Y2VIr4Si3 in P-4m2 by r²SCAN => net magnetic moment 0.12 μB/atom
BaKPS4 in Pnma, orthorhombic by r2SCAN+rVV10 and r2SCAN => electron Frohlich coupling 3.23, electron polaron binding 75 meV, electron polaron mass 1.6 m_e, mean longitudinal polar phonon 22 meV
C22H42Si2 in P-1, triclinic by r2SCAN+rVV10 => energy above hull 116 meV/atom, cohesive energy 4.31 eV/atom, density 1.09 g/cm³
Fe2GeNi8 in C2/m, monoclinic by r²SCAN => bulk modulus 202 GPa
AuMg3Pt2 in P4/mmm, tetragonal by r²SCAN => interband ε2 (3 eV) 7.4, interband ε2 (5 eV) 3.9
ScFeGa5 in P4/mmm by r2SCAN + spin-orbit coupling => magnetic anisotropy constant -0.23 MJ/m³, magnetic anisotropy energy -0.16 meV per magnetic atom
Fm-3m Ag(111) deposited on P-3m1 Cs2PtC2(10-10) by r2SCAN+rVV10 => shortest distance across 3.49 Å, interface dipole 2.74 eV
CO2 in Pa-3, cubic by rVV10 => bulk modulus 11 GPa; vs expt.: bulk modulus = 8 GPa (from measured speeds of sound)
Mo8Ta2W in C2/m, monoclinic, (100) face, 15.5 Å film by r²SCAN => work function 4.02 eV
Ba2RhIr3O12 in C2 by r²SCAN => states at Fermi level with spin-orbit coupling 0.43 per eV per atom
EuO4Se in Cmcm, orthorhombic by r²SCAN => plasma frequency 0.70 eV, rms Fermi velocity 1.19 ×10⁵ m/s, resistivity times mean free path 242 ×10⁻¹⁶ Ω m², lowest plasma frequency 0.69 eV, highest plasma frequency 0.71 eV, resistivity times mean free path along best axis 239 ×10⁻¹⁶ Ω m²
BaIn2O10Si3 in P2_1/m, monoclinic, at 600 K by r²SCAN => frequency below which heat is carried (50%) 53 cm-1, frequency below which heat is carried (90%) 233 cm-1